DFT results

[r²SCAN+rVV10] cristobalite-like GeSe2 (#122): convex hull distance ΔE_hull = 0.0 meV/atom, energy of cohesion = 3.46 eV atom⁻¹, calculated density = 4.73 g/cm^3 [lab value: GeSe2 (amorphous): density 4.16 g/cm³ (293 K); GeSe2 (phase not stated): cohesive energy 3.14 eV per atom (heats of formation)]
[r²SCAN+rVV10] orthorhombic RbZnScTe3 (#63): n(Te 5s) per atom summed over filled states = 1.8, Te 5s-band center vs. VBM (occupied states) = -10.86 eV, n(Te 5p) per atom summed over filled states = 4.9, Te 5p-band center vs. VBM (occupied states) = -2.24 eV
[r²SCAN+rVV10] amorphous Hf82La18 oxide (remark: a learned potential made the glass): κ_min (Cahill-Pohl, 300 K) = 0.86 W/mK, high-temperature minimum thermal conductivity (Cahill model) = 0.95 W/mK, longitudinal sound velocity = 4.67 km/s, transverse acoustic velocity = 2.40 km/s
[HSE06 + SOC] Li2GeF6 (P42/mnm), electrons: max. power factor/τ (T = 600 K) = 10 ×10¹⁰ W/(m K² s), max. power factor/τ (T = 900 K) = 17 ×10¹⁰ W/(m K² s)
[DFT-LDA] tetragonal CoRhSi4 (#97): DOS within ~0.4 eV of EF = 0.339 states/eV per atom, alloy formation enthalpy from the I4/mcm parent compounds CoSi2 and RhSi2 = 41.70 meV/atom
[r2SCAN meta-GGA] Y4MgPdZn2 (R-3m): 11 component of the elastic stiffness tensor in Voigt notation = 104 GPa, 12 component of the elastic stiffness tensor in Voigt notation = 51.0 GPa, 13 component of the elastic stiffness tensor in Voigt notation = 36.4 GPa, 33 component of the elastic stiffness tensor in Voigt notation = 121 GPa, 44 component of the elastic stiffness tensor in Voigt notation = 29.1 GPa, 14 component of the elastic stiffness tensor in Voigt notation = -6.5 GPa
[r²SCAN + SOC] CdI2-type MgI2 (P-3m1), electrons: max. power factor/τ (T = 300 K) = 22 ×10¹⁰ W/(m K² s), max. power factor/τ (T = 600 K) = 49 ×10¹⁰ W/(m K² s), max. power factor/τ (T = 900 K) = 74 ×10¹⁰ W/(m K² s)
[r²SCAN + SOC] AgInS2 (Pna21) (remark: The undoped crystal's own electrons and holes change the coefficient by 10 μV/K or more up to 10¹⁸ per cm³ at 900 K, and the second set's often at heavier doping and lower temperature too. Those values hang on the gap, and on giving electrons and holes the same relaxation time. r2SCAN usually makes a gap too narrow. HSE06 gives these bands a gap of 1.61 eV): intrinsic electron or hole concentration at 600 K = 2.6e+15 cm^-3, intrinsic electron or hole concentration at 900 K = 1.3e+17 cm^-3
[r²SCAN with HSE06's shift] amorphous (ZrO2)0.5(HfO2)0.36(MgO)0.14 (remark: a learned potential made the glass): computed Tauc optical gap = 5.210 eV, RI at 633 nm = 2.109
[BLYP] Na3VB6O13 (P212121) (remark: it relaxed far from the starting structure): a-axis length = 7.820 angstrom, b-axis lattice constant = 10.448 angstrom, unit-cell parameter c = 13.049 angstrom [lab value: a = 7.736, b = 10.188, c = 12.57 Å (273 K, diffraction, on the paper's own axes)]
[DFT (PBEsol)] monoclinic LaY4Si2O12 (#12): DOS within ~0.4 eV of EF = 0.576 states/eV per atom, arithmetic mean of the Voigt and Reuss shear moduli = 73.47 GPa, E_Hill = 192.3 GPa, highest Γ-point phonon frequency of the simulation cell = 713.0 cm^-1, Poisson's ratio (Voigt–Reuss–Hill average) = 0.308, polycrystalline longitudinal elastic wave velocity vl = 7.118 km/s
[r²SCAN+rVV10] K3NbTe2S2 (Fmm2): convex hull distance ΔE_hull = 55 meV/atom, energy of cohesion = 3.78 eV atom⁻¹, calculated density = 3.24 g/cm^3, spin-orbit-corrected formation energy per atom = -1.191 eV atom⁻¹
[r²SCAN+rVV10] Ba6TeSe3S2 (C2/m): mean vibrational wavenumber of the Ba sublattice = 86 cm^-1, mean vibrational wavenumber of the Te sublattice = 95 cm^-1, mean vibrational wavenumber of the Se sublattice = 109 cm^-1, mean vibrational wavenumber of the S sublattice = 161 cm^-1
[r²SCAN+U+rVV10] trigonal MnBr2 (#164): bulk elastic modulus = 22 GPa [lab value: bulk modulus 18.7 GPa]
[N12] tetra-auricupride (AuCu), -2.4% uniaxial strain along [001]: computed VBM–CBM gap = 0.0 eV
[HSE06 hybrid DFT] monoclinic ordered In0.25Al0.75As0.25Sb0.75 (#6), Si replacing Sb (SiSb) (next to 2 Al and 2 In), 1 in 12: computed largest spacing between adjacent energy levels near the Fermi level = 0.704 eV, computed HOMO-LUMO gap = 0.000 eV
[r²SCAN+rVV10 with HSE06 band edges] cubic SrTiO3(110) covered by cubic GaSb(110), coincidence cell 2: barrier height for holes going from GaSb to SrTiO3 = 2.79 eV, barrier height for electrons going from SrTiO3 to GaSb = 0.0725 eV
[r2SCAN meta-GGA] MgZr3N (C2/m): EFG Vzz (Mg) = 1.25 ×10²¹ V/m², η of the EFG at Mg = 0.68, magnitude of the Mg quadrupole coupling constant = 6.01 MHz, highest ν_NQR(Mg) = 1.68 MHz, EFG Vzz (N) = 1.59 ×10²¹ V/m², η of the EFG at N = 0.96
[r²SCAN+rVV10 with HSE06 band edges] cubic Si(111) covered by trigonal SnSe2(0001), coincidence cell 2: barrier height for holes going from SnSe2 to Si = -0.469 eV, barrier height for electrons going from Si to SnSe2 = -0.316 eV
[r2SCAN meta-GGA] Bi7Ta3O18 (P1): n(Bi 6s) per atom summed over filled states = 1.8, Bi 6s-band center vs. VBM (occupied states) = -8.20 eV, n(Bi 6p) per atom summed over filled states = 1.3, Bi 6p-band center vs. VBM (occupied states) = -3.76 eV, n(Ta 5d) per atom summed over filled states = 2.3, Ta 5d-band center vs. VBM (occupied states) = -4.16 eV
[r2SCAN meta-GGA] tetragonal ErGa6 (#125): PDOS(EF) of erbium 5d orbitals per eV per atom of Er = 0.24, PDOS(EF) of gallium 4s orbitals per eV per atom of Ga = 0.029, PDOS(EF) of gallium 4p orbitals per eV per atom of Ga = 0.11
[r²SCAN+rVV10] amorphous (La2O3)0.504(MgO)0.346(HfO2)0.15 (remark: a learned potential made the glass): isochoric specific heat capacity from harmonic phonons at 500 K = 0.405 J/g·K, isochoric specific heat capacity from harmonic phonons at 600 K = 0.414 J/g·K
[r²SCAN with HSE06 band edges] cubic ordered Cu3Ta0.5Nb0.5Se4 (#216), Mg replacing Cu (MgCu), in the growth that favours it most (remark: further charges may be stable): E_f(q = +1, EF = E_VBM) = 0.33 eV, E_f(q = 0, EF = E_VBM) = 1.75 eV, E_f(q = -1, EF = E_VBM) = 4.67 eV
[r2SCAN meta-GGA] orthorhombic Pb2O3 (#31): mean Bader charge on lead atoms = 1.72 e, mean Bader charge on oxygen atoms = -1.14 e